Crystal & Symmetry & Case & experiment & Method & Remark & Result \\
\hline
TiSi2 & I4/mmm & - & - & PET-OMAD-S (machine-learned potential) & - & energy relative to the Fddd structure 196.6 meV/atom \\
β-cristobalite SiO2 & #122 & - & SiO2 (P3221): volume 12.57 Å³/atom (diffraction) & rev-vdW-DF2 & - & volume 14.4 Å³ per atom \\
YZn12 & #139 & - & volume 15.73 Å³/atom (diffraction) & r2SCAN & - & volume 15.1 Å³ per atom \\
Ga2AlP2Sb(11-20) slab & #156 & d_slab = 6.0 Å & - & PBE+D3 & - & surface ionization energy 4.97 eV \\
ZrGa2Al & #139 & - & - & PBEsol & - & phonon-limited resistivity at 300 K 11.2 μΩ cm \\
BiSbSe2Te & #160 & isolated sheet, 2 ML & - & PBE+D3(BJ) & - & cleavage energy 0.43 J/m² \\
RhCu2 & P-3m1 & - & - & r2SCAN & - & density 10.25 g/cm³; energy above competing phases 43 meV/atom; cohesive energy 4.37 eV/atom; states at Fermi level 0.66 per eV per atom \\
rock-salt SrSe & - & - & bulk modulus 46.7 GPa (298 K, isothermal) & LDA & - & bulk modulus 50 GPa \\
GePdSi & #129 & - & - & PBEsol & - & resistivity times mean free path, ρλ (along c) 7.281 10⁻¹⁶ Ω m² \\
Zr2VCN2 & P3m1 & - & - & r2SCAN & - & volume 11.2 Å³ per atom \\
Lu3TiN4 & #221 & - & - & LAK & doubtful: it includes the strain energy of another functional's geometry & energy of mixing from LuN and TiN in the Fm-3m structure 130.2 meV/atom \\
dolomite-type MgCd(CO3)2 & - & - & - & G0W0 with spin-orbit coupling & - & calculated band gap 6.92 eV \\